compound, symmetry, functional, result, lab value
B19 VPt, -, PET-OMat-S (machine-learned potential), average volume per atom 14.3 Å3/atom, VPt (P4/mmm): volume 14.08 Å³/atom (diffraction)
orthorhombic La₂Pd₅Zn₅, Pmmm, r²SCAN, La-5d N(EF) per eV per La atom 1.25; La-4f N(EF) per eV per La atom 0.087; Pd-4d N(EF) per eV per Pd atom 0.21; Zn-3d N(EF) per eV per Zn atom 0.013, -